formula, space group, system, lab value, functional, remark, result
hexagonal praseodymium bromide (PrBr3), "P63/m, no. 176", temp. 300 K, -, r²SCAN+rVV10, -, third- to second-order force ratio F_3/F_2 in percent at classical thermal displacements 18; percent 4-phonon contribution to τ⁻¹ of heat-carrying phonons 6; tunnelling contribution as a percentage of thermal conductivity 10
MoNi15Zn4, P4/mmm, -, -, r2SCAN meta-GGA, -, average volume per atom 11.1 A^3/atom
trigonal actinium beryllium chromium oxide (Ac3Be2CrO8), "P-3m1, no. 164", -, -, HSE06 hybrid DFT, -, highest Cr on-site moment magnitude within atom-centered spheres 2.42 Bohr magnetons
MgxMn1−xSe (x = 0.25), "F-43m, no. 216", random-alloy phase, -, r²SCAN+rVV10, -, crystallographic density D_x 4.19 g cm⁻³
tetragonal thallium palladium fluoride (Tl2PdF4), "I4/mmm, no. 139", -, -, r2SCAN meta-GGA, -, "ab-plane hole mass 2.5 m_0; c-axis hole mass m_h,c 5.8 m_0"
monoclinic Ga2Se3, -, temp. 600 K, -, r2SCAN meta-GGA, -, κ_L 2.5 W/(m·K); isotopically pure κ_ph 2.5 W/(m·K); lattice contribution to the thermal conductivity with 100 nm grains 1.7 W/(m·K); lattice thermal diffusivity (D_lat) 1.5 mm²/s; constant-volume heat capacity 1.62 MJ/(m³ K); specific-heat-weighted anharmonic phonon linewidth in percent of frequency 2.5
Sr3Ni4Al2, C2/m, -, -, r2SCAN meta-GGA, -, G-modulus 23.3 GPa; Young's modulus 59.9 GPa; Poisson's ratio ν 0.29; crystallographic density D_x 4.75 g cm⁻³; bulk modulus 45.3 GPa; universal anisotropic index 0.82
tetragonal YPd5Ga intermetallic, "P4/mmm, no. 123", -, -, r²SCAN+rVV10, -, average volume per atom 16.6 A^3/atom
interface of InSb with InxGa1−xSb (x = 0.25) on InAs0.3125Sb0.6875(001), -, -, -, HSE06 with spin–orbit coupling, a layer has next to no gap, conduction-band offset (In0.25Ga0.75Sb minus InSb) -0.115 eV; valence-band offset (InSb minus In0.25Ga0.75Sb) -0.032 eV; theoretical bandgap of InSb 0.111 eV; theoretical bandgap of In0.25Ga0.75Sb -0.036 eV
Ta4SnC2As, P-6m2, -, -, r2SCAN meta-GGA, -, "unscreened Drude plasma energy 4.95 eV; minimum principal-axis bare plasma energy ħω_p,min 3.72 eV; energy of the lowest plasmon mode 21.34 eV; plasmonic quality factor −ε_1/ε_2 at 633 nm 0.01; opaque-surface solar absorptance α_sol 41 %; visible light transmission (VLT) through a 10 nm film 24 %"
tetragonal strontium copper magnesium oxide (SrCuMg30O32), "P4/mmm, no. 123", -, -, r²SCAN+U, -, formation energy relative to the convex hull 52 meV per atom; crystallographic density D_x 3.77 g cm⁻³
trigonal strontium magnesium nitride (SrMg2N2), "P-3m1, no. 164", "Li_{Mg} center, at the defect's most favorable μ limit", -, r²SCAN with HSE06 band edges, further charges may be stable, "formation energy (charge 0, Fermi level at VBM) 1.50 eV; formation energy (charge -1, Fermi level at VBM) 1.99 eV"
tetragonal LaNb2Ru3 intermetallic, "P4/mmm, no. 123", "(100)-plane biaxial strain: +2.4%, cell clamped out of plane", -, SevenNet-0 (machine-learned potential), without LO-TO splitting, highest-frequency Γ mode without LO–TO splitting 185 cm^-1
AgCuHgSiSe4, I-4, "(103) surface, ending in Se over Si, from the bulk band edges", -, r2SCAN meta-GGA, -, surface ionisation energy 5.32 eV
4H-SiC, "P63mc, no. 186", Vac_{Si}-As_{Si} associate, -, r2SCAN meta-GGA, As_Si–v_Si can rearrange into a lower defect, trap level E_t − E_v (1-/2-) 1.96 eV; trap level E_t − E_v (2-/3-) 2.39 eV
orthorhombic cesium cadmium tin selenide (Cs2CdSn3Se8), "P212121, no. 19", -, "a = 7.934, b = 12.734, c = 18.539 Å (293 K, diffraction, on the paper's own axes)", RPBE, it relaxed far from the starting structure, lattice constant a 8.367 angstrom; b-axis lattice constant 15.090 angstrom; c-axis length 19.468 angstrom